Calculated properties

crystal & symmetry & system & theory & cell volume per atom [Å^3/atom] & experiment \\
\hline
Sc2IrSi2 & C2/m & - & r2SCAN & 17.0 & - \\
titanium nitride & Pm-3m & - & HSE06 & 11.5 & TiN (Fm-3m): volume = 9.51 Å³/atom (diffraction) \\
Ca5CuGa4 & P4/mmm & - & r2SCAN & 23.9 & - \\
InCuOS & R-3m & - & r2SCAN & 14.6 & - \\
CsZnSbBr5Cl & P1 & - & r2SCAN & 38.1 & - \\
C8H8O & P21/c & - & r2SCAN+rVV10 & 9.1 & - \\
Sr4GaP4 & P42/nmc & - & r2SCAN+rVV10 & 27.0 & - \\
In2GaAl2N5 & I-4m2 & - & r2SCAN & 12.5 & - \\
MoSSe & P3m1 & - & rev-vdW-DF2 & 19.1 & - \\
Ta3Cr2 & I4/mmm & - & SevenNet-l3i5 (machine-learned potential) & 15.6 & - \\
InGa2BAs4 & Pmm2 & - & MACE-MPA-0 (machine-learned potential) & 22.5 & - \\
GaAl2P3 & P3m1 & uniaxial [0001] strain of -2.4% & PET-OMAD-S+D3(BJ) (machine-learned potential) & 19.6 & - \\
LiLa5Si4ON10 & P1 & - & r2SCAN & 13.7 & - \\
Ag3AuHg2O8 & P-1 & uniaxial [100] strain of +2% & HSE06 & 13.0 & - \\
normal spinel magnesium orthostannate & - & - & PET-OMat-S (machine-learned potential) & 11.6 & - \\
Li4VBr6F & Cm & - & r2SCAN+U+rVV10 & 23.3 & - \\
Ga2B5N6P & R3m & under biaxial strain of +1% in the (0001) plane & MACE-MPA-0 (machine-learned potential) & 8.3 & - \\
Cd6Se5Te & P-3m1 & - & r2SCAN & 23.9 & - \\
CuZr5S10 & P1 & - & r2SCAN & 22.1 & - \\
ZrCoP & P21/m & - & r2SCAN & 13.8 & - \\
InGaAl2N4 & P-42m & +0.8% biaxial strain in the (110) plane & r2SCAN & 12.0 & - \\
Rh2NiZn4 & I4/mmm & - & SevenNet-0 (machine-learned potential) & 14.9 & - \\
ScRuPtSn & I-4m2 & - & PBEsol & 16.5 & - \\
FePt3Pd12 & P4/mmm & at 5 GPa & PBEsol & 14.2 & - \\